Computed values

Formula & Symmetry & Functional & Estimated Ce³⁺ Stokes shift [eV] & Estimated FWHM of each of the two Ce³⁺ emission bands at 300 K [meV] \\
\hline
Al1 B1 Ca1 O4 & Ccc2, orthorhombic & an estimate of Ce³⁺'s light (PBEsol ΔSCF and a learned potential's force constants) & 0.17 & 173 \\
Sr2ZnSi2O7 & P-421m & an estimate of Ce³⁺'s light (r2SCAN+U ΔSCF and a learned potential's force constants) & 0.19 & 178 \\